Simulation summary

compound  symmetry  case  functional  remark  result  experiment
AgGaSe₂ (101) [I4̄2d]/SiB₃ (100) [Imma] junction  -  -  r2SCAN+rVV10  -  work of separation 2.38 J/m²; shortest distance across 2.02 Å; interface dipole -0.08 eV  -
Sr₄ThO₄N  I4/mmm  -  r2SCAN+rVV10  -  net magnetic moment 0.00 μB/atom  -
FeAuF₆  R3̄  -  r2SCAN+U  -  effective density of valence states at 300 K 1.9e+20 per cm³; distance to the next valence band of its spin 0.08 eV; distance to the valence top of the other spin 0.88 eV  -
Ba2CaCu2Tl2O8  I4/mmm  at 8 GPa  r²SCAN  -  volume 13.8 Å³/atom  Ba2CaCu2Tl2O8 (I4/mmm) at ambient pressure: volume = 14.52 Å³/atom (diffraction)
In₄Sn₂Bi₅  C2/m  -  r2SCAN+rVV10  -  field gradient Vzz (Sn) -10.1 ×10²¹ V/m²; field gradient's asymmetry (Sn) 0.27  -
La₃PaS₇  Cmcm  -  r2SCAN+rVV10  -  field gradient Vzz (Pa) 39.4 ×10²¹ V/m²; field gradient's asymmetry (Pa) 0.15  -
MnSeSN3Cl2  P-1  -  r2SCANh  -  largest spin moment on one atom 2.724 μB  -
cubic Sc₂O₃  Ia3̄  N atom occupying an O lattice site next to a missing O atom  r²SCAN  N_O–v_O(+6) may not be converged  transition level above valence band (+6/+4) -0.03 eV  -